Computed values

Bi₂PtZr₆ in P6̄2m, no. 189 was studied in r2SCAN, where its volume equals 22.8 Å³ per atom.

Within PBEsol, KAgO2 in C2/m is found to have a lowest optical phonon at the zone centre (negative if imaginary) of 100.0 cm⁻¹, a mean electronic relative permittivity of 4.835 and a long-wavelength refractive index (mean over directions) of 2.199.

Zn₃Li₂P₂H₂ in Pmm2, no. 25 was studied in r2SCAN, where its density equals 2.73 g/cm³, its energy above competing phases equals 57 meV/atom, its cohesive energy equals 2.49 eV/atom and its states at Fermi level equals 0.07 per eV per atom.

Within r2SCAN with HSE06 band edges, W on Sb's site in BiSnSbO6 in P312 (remark: further charges may be stable) is found to have a unpaired electrons (charge +1) of 0.00 and a unpaired electrons (charge 0) of 1.

Cd₅TeS₄ in R3m, no. 160 was studied in r2SCAN with spin–orbit coupling (remark: The undoped crystal's own electrons and holes change the coefficient by 10 μV/K or more up to 10¹⁹ per cm³ at 300 K, up to 10¹⁹ at 600 K and up to 10²⁰ at 900 K, and the second set's often at heavier doping and lower temperature too. Those values, of which some even have their sign reversed, hang on the gap, and on giving electrons and holes the same relaxation time. r2SCAN can close a real gap. HSE06 gives these bands a gap of 0.31 eV), where its undoped conductivity over relaxation time (300 K) equals 0.64 ×10¹⁸ per Ω m s, its undoped conductivity over relaxation time (600 K) equals 1.6 ×10¹⁸ per Ω m s and its undoped conductivity over relaxation time (900 K) equals 2.7 ×10¹⁸ per Ω m s.

CaPdF₆(112̄0) [R3̄] on PbS(100) [Fm3̄m] was studied in r2SCAN+rVV10, where its work of separation equals 0.733 J/m², its shortest distance across equals 2.20 Å and its interface dipole equals 2.08 eV.

Within PBEsol, AlCo₂Si₂ in P3̄m1, no. 164 (biaxial ε∥ = +2%, (0001) plane) is found to have a density of states within about 0.2 eV of the Fermi level of 0.325 states/eV per atom, an energy relative to the unstrained cell of 10.88 meV/atom and a mean in-plane stress, positive in tension of 6.939 GPa.

Within r2SCAN+U, Ta₂TiMg₂O₈ in C2/c, no. 15 is found to have a sizes of spin moments (with spin-orbit coupling, Ti) of 1.30 μB.

Within r2SCAN, Sn3SiGe4 in Amm2 is found to have a lattice constant a of 4.230 Å, a lattice constant b of 8.467 Å, a lattice constant c of 12.03 Å, a density of 5.201 g/cm³ and a mean distance to the nearest neighbour of 2.535 Å.

Pd₄Mg₃Ca in P4/mmm, no. 123 was studied in r2SCAN, where its formation energy equals -0.66 eV per atom.

Within r2SCAN, AgLi₃Te in P6₃/m, no. 176 is found to have a computed band gap of 0.00 eV.

Within r2SCAN, Au₆PtBa₁₂ in R3̄, no. 148 is found to have a magnetic moment of 0.00 μB per atom.

Within PBEsol, SiSe2 in C2221 is found to have a volume of 27.9 Å³ per atom. Experimentally, SiSe2 (Ibam) has a volume of 28.25 Å³/atom (diffraction).

P-type conduction in Pb₃La₅P in P6₃/mcm, no. 193 was studied in r2SCAN with spin–orbit coupling (remark: The undoped crystal's own electrons and holes change the coefficient by 10 μV/K or more up to 10²⁰ per cm³ at 300 K, up to 10²¹ at 600 K and up to 10²¹ at 900 K, and the second set's often at heavier doping and lower temperature too. Those values, of which some even have their sign reversed, hang on the gap, and on giving electrons and holes the same relaxation time. r2SCAN can close a real gap. HSE06 gives these bands no gap), where its Seebeck coefficient at 900 K (doping 1e+18 per cm³) equals -37 μV/K, its Seebeck coefficient at 900 K (doping 1e+19 per cm³) equals -36 μV/K, its Seebeck coefficient at 900 K (doping 1e+20 per cm³) equals -28 μV/K and its Seebeck coefficient at 900 K (doping 1e+21 per cm³) equals 33 μV/K.

Within r2SCAN, Pd₅Fe₄ in I4/mmm, no. 139 is found to have a nearest neighbours (Fe–Fe) of 2.57 Å and a nearest neighbours (Fe–Pd) of 2.61 Å.

Within r2SCAN, V₄MgCu₃O₁₄ in P1, no. 1 is found to have a bulk modulus of 75 GPa.

Within r2SCAN+rVV10, ThAs in Fm3̄m, no. 225 is found to have a states at the Fermi level per eV per atom of its element (Th 6d) of 0.71, a states at the Fermi level per eV per atom of its element (Th 5f) of 0.41, a states at the Fermi level per eV per atom of its element (As 4s) of 0.004 and a states at the Fermi level per eV per atom of its element (As 4p) of 0.091.

Within r2SCAN+U, the (010) orthorhombic CoSmO₃ surface (terminated by a half layer of Co over O) is found to have a surface energy of 2.52 J/m².

Within r2SCAN, AlRu₅ in P6̄2m, no. 189 is found to have a resistivity from phonons at 300 K (in the basal plane) of 65.82 μΩ cm, a resistivity from phonons at 300 K (along c) of 67.80 μΩ cm, an electron-phonon coupling constant λ of 1.046 and an electrons' mean free path at 300 K of 1.588 nm.

Within r2SCAN, NbTaSi₂P₂ in P4mm, no. 99 is found to have a states at Fermi level with spin-orbit coupling of 0.23 per eV per atom and a cohesive energy with spin-orbit coupling of 5.68 eV/atom.

Cd₈SeTe₇ in P4̄m2, no. 115 was studied in r2SCAN, where its lowest optical phonon at the zone centre (negative if imaginary) equals 33.01 cm⁻¹, its mean lattice thermal conductivity at 300 K equals 4.604 W/(m K), its lattice thermal conductivity across the c axis at 300 K equals 4.594 W/(m K), its lattice thermal conductivity along the c axis at 300 K equals 4.622 W/(m K) and its mean lattice thermal conductivity at 300 K with a single isotope of each element equals 4.658 W/(m K).

ZnLiRbO₂ in I4̄m2, no. 119 was studied in r2SCAN+rVV10, where its volume equals 13.8 Å³ per atom.

Within r2SCAN with spin–orbit coupling, p-type conduction in VLiK₂O₄ in C2/m, no. 12 (remark: The holes are so heavy that they may hop rather than move in bands, which the calculation assumes) is found to have a Seebeck coefficient at 600 K (doping 1e+18 per cm³) of 858 μV/K, a Seebeck coefficient at 600 K (doping 1e+19 per cm³) of 660 μV/K, a Seebeck coefficient at 600 K (doping 1e+20 per cm³) of 462 μV/K and a Seebeck coefficient at 600 K (doping 1e+21 per cm³) of 269 μV/K.

Within PBEsol, GaIn₂Sc₄N₇ in I4mm, no. 107 (remark: doubtful: the gap is so narrow that the bands may be crossed or inverted) is found to have a computed band gap of 0.12 eV.